{"formula": "Ba2LaO3F", "sg": "P4/nmm", "xc": "DFT-r2SCAN", "V/N [Å^3/atom]": 20.7}
{"formula": "ordered Mg0.25Cd0.75S0.5Se0.5", "sg": "#42", "xc": "DFT-r2SCAN", "a [angstrom]": 8.412, "b [angstrom]": 8.431, "unit-cell parameter c [angstrom]": 11.89, "ρ_calc [g/cm³]": 4.596, "mean distance to the closest neighbouring atom [angstrom]": 2.524}
{"formula": "germanium tetrafluoride", "sg": "#217", "xc": "r2SCAN+rVV10", "V/N [Å^3/atom]": 14.6, "lab value": "volume 16.50 Å³/atom (diffraction)"}
{"formula": "B3AlP2As2", "sg": "#160", "xc": "PET-MAD-S 1.6 (machine-learned potential)", "remark": "without LO-TO splitting", "ω_max(Γ) [cm-1]": 738}
{"formula": "LaMgNiSn2", "sg": "#129", "xc": "DFT-r2SCAN", "La-5d N(EF) per eV per La atom": 0.46, "La-4f N(EF) per eV per La atom": 0.080, "Ni-3d N(EF) per eV per Ni atom": 0.54, "Sn-5s N(EF) per eV per Sn atom": 0.034, "Sn-5p N(EF) per eV per Sn atom": 0.29}
{"formula": "ScInN2", "sg": "Cmmm", "case": "1 + 1 superlattice", "xc": "DFT-r2SCAN", "V/N [Å^3/atom]": 15.7}
{"formula": "CaPt3Ge2", "sg": "#12", "xc": "DFT-r2SCAN", "electronic density of states N(EF) with SO coupling [per eV per atom]": 0.34}
{"formula": "Cs7Nb(SO4)6", "sg": "R-3", "xc": "DFT-r2SCAN", "average Bader volume of Cs [Å^3]": 36.8, "average Bader volume of Nb [Å^3]": 9.0, "average Bader volume of S [Å^3]": 3.7, "average Bader volume of O [Å^3]": 17.8}
{"formula": "Au7Zn2Al", "sg": "C2/c", "xc": "DFT-r2SCAN", "density of electronic states at εF [per eV per atom]": 0.26}
{"formula": "CaSnS2F", "sg": "#129", "case": "electron carriers", "xc": "r2SCAN + spin-orbit coupling", "remark": "The undoped crystal's own electrons and holes change the coefficient by 10 μV/K or more up to 10²¹ per cm³ at 300 K, up to 10²¹ at 600 K and up to 10²¹ at 900 K, and the second set's often at heavier doping and lower temperature too. Those values hang on the overlap, and on giving electrons and holes the same relaxation time. r2SCAN can close a real gap", "thermopower at 600 K for a doping level of 1e+18 cm⁻³ [μV K⁻¹]": -6, "thermopower at 600 K for a doping level of 1e+19 cm⁻³ [μV K⁻¹]": -6, "thermopower at 600 K for a doping level of 1e+21 cm⁻³ [μV K⁻¹]": -3}
{"formula": "largely disordered LaTc/a-Al2O3 gate stack, with 4.5 O/nm² at the interface", "xc": "r2SCAN with HSE06 band edges", "remark": "a learned potential made the glass; doubtful", "Schottky barrier to the valence band [eV]": 5.252}
{"formula": "Pb5CuBr12", "sg": "#12", "xc": "r2SCAN+U+rVV10", "first-neighbor distance r(Cu–Br) [angstrom]": 2.49, "first-neighbor distance r(Pb–Br) [angstrom]": 2.93}